{"formula": "Li2UO4", "sg": "C2/m", "case": "temperature: 300", "xc": "Boltzmann equation in r2SCAN", "r2SCAN BTE lattice thermal conductivity at room temperature, averaged over x, y and z [W/(m·K)]": 9.69, "relative coherence contribution to the lattice thermal conductivity at room temperature (BTE, r2SCAN) [%]": 5}
{"formula": "zinc-blende cadmium monosulfide", "experiment": "CdS (P63mc): static permittivity 9.4 (low frequency)", "xc": "PBE", "remark": "doubtful", "ε(0)": 10.3}
{"formula": "Ca2FeO3I", "sg": "P4/nmm, #129", "xc": "r2SCAN+U+rVV10", "volumetric mass density [g/cm3]": 4.38, "energy relative to competing phases [meV/atom]": 11}
{"formula": "CuIr", "sg": "P-3m1, #164", "xc": "PBEsol", "V/N [A^3/atom]": 13.0}
{"formula": "HfTiN", "sg": "Cmmm, #65", "xc": "PBE", "total magnetic moment per atom [μB per atom]": 0.00}
{"formula": "BiSbTe3", "case": "2D sheet, 2L, θ = 180°, Te aligned over a deeper Te atom", "xc": "r2SCAN+D3(BJ)", "theoretical smallest direct gap [eV]": 0.707}
{"formula": "GaAlN2", "sg": "P4/mmm, #123", "case": "(001) plane strained biaxially by +2.4%", "xc": "PBEsol+D3", "energy relative to the unstrained structure [meV/atom]": 13.21, "mean in-plane normal stress in the tension-positive convention [GPa]": 9.330}
{"formula": "V3B4As", "sg": "P-6m2", "xc": "r2SCAN", "Wulff-averaged surface energy [J/m²]": 1.96, "flatness of the equilibrium crystal habit": 1.48, "elongation of the equilibrium crystal habit": 1, "equilibrium morphology sphericity": 0.91, "formation energy of a 5 nm nanoparticle [eV per atom]": -0.578}
{"formula": "Mn2FePd9", "sg": "P4/mmm, #123", "xc": "PBEsol", "remark": "doubtful", "N(E) within ~0.4 eV of E_F [states/eV per atom]": 0.851, "near-E_F spin polarization [%]": -11.69}
{"formula": "cuprite red copper oxide", "case": "(001) plane strained biaxially by -1.5%", "experiment": "unstrained Cu2O (cuprite, Pn-3m): electron mass 1 m_e (single crystal, 1.2 K, magneto-absorption up to 32 T with exciton level fit)", "xc": "WC", "effective mass of electrons [m_0]": 0.95}
{"formula": "Li2CoF5", "sg": "C2/m, #12", "xc": "r2SCAN+U", "V/N [A^3/atom]": 10.9}
{"formula": "4H-zinc monosulfide", "sg": "P63mc, #186", "case": "initial space group P63mc", "xc": "LDA", "E − E_ZB [meV/atom]": 1.76}
{"formula": "half-Heusler LiAlSi", "xc": "PBE", "theoretical direct band gap [eV]": 1.74}
{"formula": "TlSe3Cl", "sg": "P2", "xc": "r2SCAN+rVV10", "energy relative to competing phases [meV/atom]": 47}
{"formula": "NiCoO2", "sg": "R-3m", "xc": "HSE06", "E_f [eV per atom]": -1.47}
{"formula": "Sc2SnB2", "sg": "P-6m2, #187", "xc": "r2SCAN", "remark": "the magnetic order is undecided", "total magnetic moment per atom [μB per atom]": 0.07}
{"formula": "Th6Pt16Si7", "sg": "Fm-3m, #225", "xc": "the learned potential PET-MAD, at its own relaxed structure and not DFT's", "MLIP-relaxed volume [A^3/atom]": 17.76, "E_f (MLIP energies, MLIP-relaxed geometries) [eV per atom]": -0.999, "energy relative to competing phases from a machine-learning potential at its own optimized geometries [meV/atom]": 207}
{"formula": "K3Ta3O6(BO3)2", "sg": "P-62m", "experiment": "band gap 4.0 eV (tungsten bronze)", "xc": "DD-r2SCANH with spin-orbit coupling", "theoretical electronic band gap [eV]": 5.36}
{"formula": "layer of Ga23In13N36 30 nm thick containing barium impurities", "xc": "VASP (PBE+U)", "energy of the defect level above the VB edge [eV]": 0.9486, "E_b (electron capture) [eV]": 0.202, "log10 of the SRH recombination lifetime [s]": -7.54}
{"formula": "In2ZrBr6", "sg": "Fm-3m, #225", "xc": "optB86b-vdW", "theoretical electronic band gap [eV]": 2.45}
{"formula": "Eu2H2(BH4)Cl", "sg": "Cm, #8", "xc": "HSE06", "HSE06 band gap [eV]": 2.56}
{"formula": "TlInF6", "sg": "R-3, #148", "xc": "HSE06", "theoretical direct band gap [eV]": 4.76}
{"formula": "CsPdCl3", "sg": "Pm-3m, #221", "xc": "r2SCAN+rVV10", "E_f [eV per atom]": -1.43}
{"formula": "YIrC2", "sg": "Amm2, #38", "case": "(010)-oriented surface, t_film = 11.6 Å", "xc": "optB88-vdW", "γ_surf [J/m²]": 2.24}